Task: estimate the PET-OMAD-S (machine-learned potential) result for GaAlS3 (space group Cc, no. 9).
Answer: average linear thermal expansion coefficient at 300 K 4.593 ×10⁻⁶ K⁻¹, average Grüneisen parameter at 300 K 0.261, heat capacity at constant pressure (300 K) 108.45 J/(mol K) and entropy at 298.15 K 133.35 J/(mol K)

Measurements on FeS2 (Pa-3) find a heat capacity of 62.2 J/(mol K) (pyrite, 298.15 K).
Q: What does DFT (r2SCAN) give for pyrite FeS2?
A: The Cv (T = 50 K) is 2.7 J/(mol K), the Cv (T = 100 K) is 18.3 J/(mol K), the Cv (T = 200 K) is 48.0 J/(mol K), the Cv (T = 298 K) is 60.6 J/(mol K), the Cv (T = 600 K) is 70.8 J/(mol K) and the Cv (T = 1000 K) is 73.5 J/(mol K).

When Hf2Rh (Ti2Ni type, Fd-3m) is measured, the Sommerfeld coefficient is 8.37 mJ/(mol K²) (annealed 2 h at 1300 °C, low-temperature specific heat).
Task: estimate the PBEsol+DMFT result for Hf2Rh (space group I4/mmm).
Answer: Sommerfeld coefficient γ 5.286 mJ/(mol K²)

Task: estimate the DFT (r2SCAN) result for TiRu6Al5 (space group Cmmm, no. 65).
Answer: ΔE_hull 0.0 meV/atom, E_coh 5.80 eV atom⁻¹, DOS(E_F) 0.75 per eV per atom, band value of the electronic specific heat coefficient 21.1 mJ/(mol K²) and calculated density 8.12 g cm⁻³

Q: What does r2SCAN+U give for NiPtGeO6 (space group P-31c, no. 163)?
A: The Cv (T = 50 K) is 18.0 J/(mol K), the Cv (T = 100 K) is 57.6 J/(mol K), the Cv (T = 200 K) is 125.1 J/(mol K), the Cv (T = 298 K) is 164.7 J/(mol K), the Cv (T = 600 K) is 206.1 J/(mol K) and the Cv (T = 1000 K) is 217.8 J/(mol K).

Q: What does DFT (r2SCAN) give for YAg2In (space group P63/mmc)?
A: The ΔE_hull is 38 meV/atom, the E_coh is 3.44 eV atom⁻¹, the DOS(E_F) is 0.57 per eV per atom, the band value of the electronic specific heat coefficient is 5.32 mJ/(mol K²) and the calculated density is 7.94 g cm⁻³.

Measurements on Ti3C2Ge (P63/mmc) find a Sommerfeld coefficient of 6.42 mJ/(mol K²) (MAX phase, low-temperature heat capacity).
Task: estimate the PBEsol+DMFT result for Ti3C2Ge (space group P6_3/mmc, no. 194).
Answer: Sommerfeld coefficient γ 5.916 mJ/(mol K²)

Task: estimate the DFT (r2SCAN) result for Mg6NiSn (space group P4_2cm, no. 101).
Answer: ΔE_hull 23 meV/atom, E_coh 2.39 eV atom⁻¹, DOS(E_F) 0.25 per eV per atom, band value of the electronic specific heat coefficient 4.80 mJ/(mol K²), calculated density 3.22 g cm⁻³ and formation energy per atom including spin-orbit coupling -0.121 eV atom⁻¹

Q: What does r2SCAN+rVV10 give for In2BiSb (space group I-42d)?
A: The vibrational contribution to the entropy at 50 K is 42.8 J/(mol K), the vibrational contribution to the entropy at 100 K is 88.8 J/(mol K), the vibrational contribution to the entropy at 200 K is 150.0 J/(mol K), the vibrational contribution to the entropy at 298 K is 188.0 J/(mol K), the vibrational contribution to the entropy at 600 K is 256.8 J/(mol K) and the vibrational contribution to the entropy at 1000 K is 307.6 J/(mol K).

Task: estimate the DFT (r2SCAN) result for Cr3Ir7 (space group C2/m, no. 12).
Answer: ΔE_hull 9 meV/atom, E_coh 6.27 eV atom⁻¹, DOS(E_F) 0.64 per eV per atom, band value of the electronic specific heat coefficient 15.2 mJ/(mol K²), calculated density 18.07 g cm⁻³ and formation energy per atom including spin-orbit coupling -0.243 eV atom⁻¹

Task: estimate the DFT (r2SCAN) result for CuAu4Al (space group Cmmm, no. 65).
Answer: ΔE_hull 62 meV/atom, E_coh 3.66 eV atom⁻¹, DOS(E_F) 0.30 per eV per atom, band value of the electronic specific heat coefficient 4.32 mJ/(mol K²), calculated density 14.19 g cm⁻³ and formation energy per atom including spin-orbit coupling -0.144 eV atom⁻¹

Task: estimate the PBEsol+DMFT result for B2 RuAl (space group Pm-3m) (+3% shear strain between [001] and [110]).
Answer: Sommerfeld coefficient γ 4.632 mJ/(mol K²)

Task: estimate the DFT (r2SCAN) result for Sc3Pt2AuIn3 (space group P-62m, no. 189).
Answer: ΔE_hull 2 meV/atom, E_coh 4.72 eV atom⁻¹, DOS(E_F) 0.39 per eV per atom, band value of the electronic specific heat coefficient 8.19 mJ/(mol K²), calculated density 10.04 g cm⁻³ and formation energy per atom including spin-orbit coupling -0.940 eV atom⁻¹

In the lab, YMg2Cu9 (P63/mmc) shows a Sommerfeld coefficient of 15 mJ/(mol K²) (roughly, below 9 K, from the specific heat, on a single crystal).
Q: What does DFT (r2SCAN) give for YMg2Cu9 (space group P6_3/mmc, no. 194)?
A: The ΔE_hull is 0.0 meV/atom, the E_coh is 3.72 eV atom⁻¹, the DOS(E_F) is 0.39 per eV per atom, the band value of the electronic specific heat coefficient is 10.9 mJ/(mol K²) and the calculated density is 6.89 g cm⁻³.

Q: What does DFT (r2SCAN) give for La2Pd4GeSi3 (space group P-4m2, no. 115)?
A: The ΔE_hull is 23 meV/atom, the E_coh is 5.13 eV atom⁻¹, the DOS(E_F) is 0.51 per eV per atom, the band value of the electronic specific heat coefficient is 12.0 mJ/(mol K²) and the calculated density is 7.66 g cm⁻³.

Task: estimate the PBEsol+DMFT result for YTi2N3 (space group P-3m1).
Answer: Sommerfeld coefficient γ 6.324 mJ/(mol K²)

Task: estimate the DFT (r2SCAN) result for CaNiZn2 (space group Cmcm, no. 63).
Answer: ΔE_hull 23 meV/atom, E_coh 2.69 eV atom⁻¹, DOS(E_F) 0.54 per eV per atom, band value of the electronic specific heat coefficient 5.08 mJ/(mol K²) and calculated density 5.31 g cm⁻³

Task: estimate the r2SCAN+rVV10 result for MgZnSnSe4 (space group I-4).
Answer: vibrational contribution to the entropy at 50 K 39.2 J/(mol K), vibrational contribution to the entropy at 100 K 99.4 J/(mol K), vibrational contribution to the entropy at 200 K 194.6 J/(mol K), vibrational contribution to the entropy at 298 K 258.3 J/(mol K), vibrational contribution to the entropy at 600 K 376.6 J/(mol K) and vibrational contribution to the entropy at 1000 K 464.8 J/(mol K)

Q: What does PBEsol+DMFT give for RhCo4Ga5 (space group P4/mmm, no. 123)?
A: The Sommerfeld coefficient γ is 20.70 mJ/(mol K²).

Q: What does PBEsol+DMFT give for TiAgZnGa (space group Pmmm, no. 47)?
A: The Sommerfeld coefficient γ is 6.352 mJ/(mol K²).

Task: estimate the PBEsol+DMFT result for the (100) surface of FeCo8 (space group I4/mmm) (3.7 Å film).
Answer: Sommerfeld coefficient γ 210.06 mJ/(mol K²)

Q: What does DFT (r2SCAN) give for PdAu2O4 (space group P4/ncc, no. 130)?
A: The Cv (T = 50 K) is 26.6 J/(mol K), the Cv (T = 100 K) is 64.4 J/(mol K), the Cv (T = 200 K) is 109.2 J/(mol K), the Cv (T = 298 K) is 134.4 J/(mol K), the Cv (T = 600 K) is 161.7 J/(mol K) and the Cv (T = 1000 K) is 170.1 J/(mol K).

Task: estimate the DFT (r2SCAN) result for La21V8C12Bi7 (space group Fm-3m, no. 225).
Answer: ΔE_hull 0.0 meV/atom, E_coh 5.46 eV atom⁻¹, DOS(E_F) 0.30 per eV per atom, band value of the electronic specific heat coefficient 33.6 mJ/(mol K²), calculated density 6.90 g cm⁻³ and formation energy per atom including spin-orbit coupling -0.722 eV atom⁻¹

Task: estimate the DFT (r2SCAN) result for ScTaCo4 (space group F-43m).
Answer: ΔE_hull 70 meV/atom, E_coh 5.29 eV atom⁻¹, DOS(E_F) 0.60 per eV per atom, band value of the electronic specific heat coefficient 8.46 mJ/(mol K²), calculated density 9.75 g cm⁻³ and formation energy per atom including spin-orbit coupling -0.139 eV atom⁻¹